Computed values

## monoclinic CrS
r²SCAN+D3 results
remark: D3 may have made this false
spin magnetic moment of Cr: 3.28 Bohr magnetons
experimental value: ordered moment 3.4 μB (monoclinic, for Cr, neutron diffraction)

## CrSb2 in Pnnm, No. 58
rVV10 results
spin magnetic moment of Cr: 2.54 Bohr magnetons
experimental value: ordered moment 1.9 μB (orthorhombic marcasite, for Cr, neutron diffraction)